Computed values

Q: What does HSE06+D3(BJ) give for ZrSn2S2Se4 (P3m1) (-2.4% uniaxial strain along [0001])?
A: The volume per atom is 23.0 Å³ per atom.

Task: estimate the HSE06 result for Ba$_{2}$RuRhGe$_{2}$ (P-4m2, #115) (ε_[100] = +0.5%, uniaxial).
Answer: volume per atom 29.2 Å³ per atom

Task: estimate the r2SCAN result for RbZn$_{4}$As$_{3}$ (P4/mmm, #123).
Answer: volume per atom 22.4 Å³ per atom
In experiments on it, the volume is 22.52 Å³/atom (200 K, diffraction).

Task: estimate the r2SCAN+rVV10 result for TlTa$_{7}$Mo$_{2}$N$_{10}$ (Pmn2$_{1}$, #31).
Answer: volume per atom 11.5 Å³ per atom

Task: estimate the SevenNet-l3i5 (machine-learned potential) result for Ag$_{2}$GeO$_{3}$ (Cc, #9).
Answer: volume per atom 15.7 Å³ per atom

Task: estimate the PBEsol result for Ga$_{2}$Al$_{4}$N$_{3}$As$_{3}$ (P3m1, #156) (ε_[1-100] = -1.6%, uniaxial).
Answer: volume per atom 16.1 Å³ per atom

Task: estimate the HSE06 result for Na2PdS2 (Cmc21).
Answer: volume per atom 20.1 Å³ per atom

Task: estimate the r2SCAN result for BaPtSnGe$_{2}$ (I4mm, #107).
Answer: volume per atom 23.5 Å³ per atom

Task: estimate the r2SCAN result for V2Ru3Ge (Cmmm).
Answer: volume per atom 13.4 Å³ per atom

Q: What does PBEsol give for Sn8S4SeTe3 (C2/m) (+2% uniaxial strain along [001])?
A: The volume per atom is 26.7 Å³ per atom.

Q: What does r2SCAN+rVV10 give for CsW$_{3}$S$_{7}$ (C2, #5)?
A: The volume per atom is 23.8 Å³ per atom.

Q: What does r2SCAN give for Sr$_{2}$Ru$_{2}$O$_{7}$ (Cmc2$_{1}$, #36)?
A: The volume per atom is 12.9 Å³ per atom.